Laboratory data

compound & method & unit cell volume [Å³] \\
\hline
Mg4P6SN12 (I-43m, Z = 2, diffraction) & experiment & 568.9 \\
H6C3N4O3 (C2/c, 128 atoms per cell, diffraction) & experiment & 1109 \\
Cl (P42/ncm, 16 atoms per cell, diffraction) & experiment & 448.4 \\
Cu2SnHgSe4 (I-42m, 16 atoms per cell, diffraction) & experiment & 387.9 \\
LaSn (Cmcm, Z = 4, single crystal, single-crystal X-ray diffraction) & experiment & 250.1 \\
ThZn2 (P6/mmm, Z = 1, X-ray diffraction) & experiment & 65.12 \\
AgCl (chlorargyrite, Fm-3m, 8 atoms per cell) & experiment & 170.9 \\
NaMgF3 (cubic perovskite, Pm-3m, Z = 1, above 900 C) & experiment & 62.1 \\